First-principles data

formula, symmetry, system, theory, calculated smallest valence-to-conduction band gap at the same k-point [eV], experiment
cubic Mg3CdTe4, P-43m, "under uniaxial strain of -1.5% in the [111] direction, other dimensions fixed", WC, 1.895, "Mg3CdTe4 (alloy, F-43m): band gap 2.8 eV (film)"